First-principles data

Compound	Symmetry	Case	Functional	Result	experiment
rock-salt calcium telluride	Fm-3m	-	DFT (r2SCAN)	cell volume per atom 32.5 Å³ per atom	volume 31.93 Å³/atom (diffraction)
RhCo(11-20)	P-6m2	7.9 Å thin film	DFT (LDA)	net spin moment 1.18 μB/atom	-